## SrNa₄Cl₆ (Cmcm)
HSE06 results
calculated minimum direct band gap: 6.49 eV
calculated band gap including spin-orbit coupling: 6.47 eV

## Ag2GaBSe4 (I-4)
HSE06 results
calculated minimum direct band gap: 1.94 eV
calculated band gap including spin-orbit coupling: 1.88 eV
ρ_calc: 5.76 g/cc
energy relative to the most stable decomposition products: 25 meV atom⁻¹

## Tl3I2Cl (C2/c)
HSE06 results
calculated minimum direct band gap: 2.71 eV
calculated band gap including spin-orbit coupling: 2.40 eV
calculated smallest same-k valence-to-conduction gap with SOC: 2.40 eV

## PrScO3 (Pnma), on the r2SCAN structure
HISS results
remark: 4f levels left out
calculated minimum direct band gap: 6.99 eV
experimental value: band gap = 4.74 eV

## CrCu₂Se₄ (I-42m)
GW (G0W0 from HSE06) results
calculated minimum direct band gap: 1.06 eV
QP renormalization factor Z_VBM: 0.74
QP renormalization factor Z_CBM: 0.69
calculated smallest same-k valence-to-conduction gap with SOC: 1.05 eV

## Zn(H2SO4)2(HSO4)2 (P21/c)
HSE06 results
calculated minimum direct band gap: 7.88 eV
calculated band gap including spin-orbit coupling: 7.75 eV

## MgLaBaSbO₆ (F-43m)
HSE06 results
calculated minimum direct band gap: 5.24 eV
calculated band gap including spin-orbit coupling: 5.23 eV
calculated smallest same-k valence-to-conduction gap with SOC: 5.23 eV

## Ba3In2O6 (I4/mmm)
HSE06 results
calculated minimum direct band gap: 2.84 eV
calculated band gap including spin-orbit coupling: 2.10 eV
experimental value: band gap = 2.8 eV (tetragonal, powder)

## ordered Zr₀.₂₅Ti₀.₇₅O₂ (P2/c)
HSE06 results
calculated minimum direct band gap: 4.69 eV

## C₁₄H₈Cl₂N₂O (P-1)
HSE06 results
calculated minimum direct band gap: 4.14 eV
calculated band gap including spin-orbit coupling: 3.97 eV

## Na2AlCrO4 (P2/m)
HSE06 results
calculated minimum direct band gap: 5.30 eV

## Ag2MgHfO4 (Pnnm)
HSE06 results
calculated minimum direct band gap: 3.27 eV
calculated band gap including spin-orbit coupling: 3.22 eV